DFT results

At the HSE06 hybrid DFT level, LiSi2N3 (#36) shows an aa component of the lattice thermal conductivity tensor at room temperature (phonon Boltzmann equation, DFT-HSE06) of 50.15 W m-1 K-1, a κ_ph,b (300 K, HSE06 BTE) of 68.90 W m-1 K-1, a lattice thermal cond. κ_latt ∥ c (T = 300 K, HSE06, Boltzmann eq.) of 65.84 W m-1 K-1, a cutoff MFP giving half of the total lattice thermal conductivity at room temperature by the BTE with the HSE06 hybrid functional of 134.5 nm, an average isotopically pure lattice thermal conductivity at room temperature (BTE, HSE06) of 64.71 W m-1 K-1 and a 4ph share of the total scattering rate of heat-carrying phonons at room temperature (HSE06 phonon BTE) of 6.7 %.

At the r²SCAN+U+rVV10 and HSE06 level, Fe3Sb2O4Br4 (#64) (remark: has imaginary modes) shows a static ε_r of 18.3.

According to r2SCAN meta-GGA, PbH2F4 (#70) has a closest H–F contact distance of 1.14 Å and a closest Pb–F contact distance of 2.55 Å.

At the r²SCAN with spin–orbit coupling level, mobile holes (h⁺) in UCa3O6 (#148) shows a Seebeck coefficient at 600 K and a carrier concentration of 1e+18 cm⁻³ of 746 μV/K, a Seebeck coefficient at 600 K and a carrier concentration of 1e+19 cm⁻³ of 548 μV/K, a Seebeck coefficient at 600 K and a carrier concentration of 1e+20 cm⁻³ of 351 μV/K and a Seebeck coefficient at 600 K and a carrier concentration of 1e+21 cm⁻³ of 165 μV/K.

At the rev-vdW-DF2 level, InAuNiPd (#47) shows a frequency of the lowest Γ-point optical mode (negative values denote imaginary frequencies) of 85.66 1/cm.

According to r2SCAN meta-GGA, PtRh2La (#166) has a density of states at the Fermi energy of 0.48 per eV per atom.

According to r2SCAN meta-GGA, Au7Mg12Ba2 (#174) has a compression modulus of 56 GPa.

According to r²SCAN+rVV10, BaPtAs (P213) has a barium phonon band centre of 86 1/cm, a platinum phonon band centre of 93 1/cm and an arsenic phonon band centre of 176 1/cm.

At the r2SCAN meta-GGA level, InCuSiS4 (#82) shows a copper phonon band centre of 113 1/cm, an indium phonon band centre of 122 1/cm, a silicon phonon band centre of 389 1/cm and a sulfur phonon band centre of 265 1/cm.

At the r2SCAN meta-GGA level, ZnAu4Y5 (#123) shows a compression modulus of 87 GPa.

According to r²SCAN with HSE06 band edges, a vacant nitrogen site in Ca2Ba3Si2N6 (#15) (site 8f at 0.06 0.45 0.37) has a no. of unpaired electrons for defect charge +3 of 0.00, a no. of unpaired electrons for defect charge +2 of 1, a no. of unpaired electrons for defect charge +1 of 0.00 and a no. of unpaired electrons for defect charge 0 of 1.

Measurements on Nb2MgBa3O9 (P-3m1) find a = 5.775, c = 7.088 Å (diffraction). At the HSEsol level, 1:2 ordered perovskite Nb2MgBa3O9 shows a lattice constant a of 5.721 Å and a lattice parameter c of 7.024 Å.